Calculated properties

Mg2OF2 in R-3m; DFT-HSE06; calculated smallest direct band-gap energy E_g,dir 7.06 eV
Hg6GeTe4S4 in F-43m; DFT-HSE06; calculated smallest direct band-gap energy E_g,dir 0.43 eV
MoPaO5 in C2/c; DFT-r2SCAN; calculated smallest direct band-gap energy E_g,dir 0.27 eV; calculated band-gap energy (incl. SOC) 0.25 eV
Ga2InSb3 in Cc; DFT-HSE06; calculated smallest direct band-gap energy E_g,dir 0.65 eV; calculated band-gap energy (incl. SOC) 0.40 eV; calculated direct band gap with SOC 0.40 eV
Sr2FePaO6 in Fm-3m; r2SCAN+U; calculated smallest direct band-gap energy E_g,dir 2.65 eV; calculated band-gap energy (incl. SOC) 2.40 eV
Li3LaSe3 in R-3; DFT-HSE06; calculated smallest direct band-gap energy E_g,dir 3.65 eV; calculated band-gap energy (incl. SOC) 3.31 eV; calculated direct band gap with SOC 3.60 eV
KPaTe2Cl in P21/m; DFT-HSE06; calculated smallest direct band-gap energy E_g,dir 2.30 eV
CaV3O8 in C2/m; r2SCAN+U; calculated smallest direct band-gap energy E_g,dir 1.10 eV
HfSc2MgO6 in R3; DFT-HSE06; calculated smallest direct band-gap energy E_g,dir 6.45 eV; calculated band-gap energy (incl. SOC) 6.34 eV; calculated direct band gap with SOC 6.41 eV
In20Bi11TlSe48 in F222; HSEsol; calculated smallest direct band-gap energy E_g,dir 1.30 eV; mass per unit volume 6.37 g/cm^3; formation energy with respect to competing phases 93 meV atom⁻¹
InCs3Sb2 in C2/m; DFT-HSE06; calculated smallest direct band-gap energy E_g,dir 1.40 eV; calculated band-gap energy (incl. SOC) 1.21 eV
InMnSrBr5 in C2/c; DFT-HSE06; calculated smallest direct band-gap energy E_g,dir 4.26 eV
EuRbSb in P4/nmm; DFT-HSE06; calculated smallest direct band-gap energy E_g,dir 1.60 eV
YBi(AsO4)2 in I-4m2; DFT-r2SCAN; calculated smallest direct band-gap energy E_g,dir 3.90 eV
CsNdF4 in P4/mmm; DFT-r2SCAN (remark: 4f levels left out); calculated smallest direct band-gap energy E_g,dir 6.48 eV
RbAuPaTe3 in Cmcm; DFT-HSE06; calculated smallest direct band-gap energy E_g,dir 1.70 eV
C8H2O4Cl4 in P21/c; DFT-HSE06; calculated smallest direct band-gap energy E_g,dir 4.27 eV; calculated band-gap energy (incl. SOC) 4.14 eV
TlHPO3 in P21/c; DFT-r2SCAN; calculated smallest direct band-gap energy E_g,dir 3.80 eV; calculated band-gap energy (incl. SOC) 3.55 eV
Rb2WBr4F2 in C2/m; DFT-HSE06; calculated smallest direct band-gap energy E_g,dir 1.77 eV
C20H26CdN4O12S2 in P-1; DFT-HSE06; calculated smallest direct band-gap energy E_g,dir 3.76 eV; calculated band-gap energy (incl. SOC) 3.73 eV
stannite-type CdCu2SiTe4; DFT-HSE06; calculated smallest direct band-gap energy E_g,dir 1.22 eV
KHSiO3 in Cmce; DFT-r2SCAN; calculated smallest direct band-gap energy E_g,dir 5.59 eV
Ca2SrSb2 in P-3m1; DFT-HSE06; calculated smallest direct band-gap energy E_g,dir 2.42 eV; calculated band-gap energy (incl. SOC) 1.65 eV; calculated direct band gap with SOC 2.34 eV
magnesium thioaluminate (MgAl2S4) in Pna21; r2SCANh; calculated smallest direct band-gap energy E_g,dir 4.67 eV; mass per unit volume 2.24 g/cm^3; formation energy with respect to competing phases 11 meV atom⁻¹; vs experiment: MgAl2S4 (Pnma): optical gap = 4.33 eV (at 13 K, by optical absorption, on a single crystal)
V2Cl3F in C2/m; DFT-HSE06; calculated smallest direct band-gap energy E_g,dir 4.27 eV
Co3Cu3Te2O16 in P1; r2SCAN+U; calculated smallest direct band-gap energy E_g,dir 0.33 eV; calculated band-gap energy (incl. SOC) 0.14 eV
KTlAl2Cl8 in R-3; DFT-HSE06; calculated smallest direct band-gap energy E_g,dir 6.61 eV; calculated band-gap energy (incl. SOC) 5.99 eV; calculated direct band gap with SOC 6.04 eV
scandium oxide (Sc2O3) in R-3c; DFT-HSE06; calculated smallest direct band-gap energy E_g,dir 6.19 eV; mass per unit volume 3.94 g/cm^3; formation energy with respect to competing phases 40 meV atom⁻¹; vs experiment: Sc2O3 (Ia-3): band gap = 5.9 eV (single crystal); Sc2O3 (cubic, Ia-3): density = 3.91 g/cm³ (single crystal)
CdHgTe2 in R3m; DFT-HSE06; calculated smallest direct band-gap energy E_g,dir 0.54 eV; mass per unit volume 6.68 g/cm^3; formation energy with respect to competing phases 3 meV atom⁻¹
SnSr2S3F2 in Pnma, with r2SCAN cell and atomic positions; an optimally tuned hybrid with spin-orbit coupling; calculated smallest direct band-gap energy E_g,dir 4.09 eV
NaTaB2O6 in R-3; DFT-HSE06; calculated smallest direct band-gap energy E_g,dir 6.03 eV; calculated band-gap energy (incl. SOC) 5.65 eV; calculated direct band gap with SOC 5.99 eV
VNa6H8 in Fm-3m; DFT-HSE06; calculated smallest direct band-gap energy E_g,dir 3.29 eV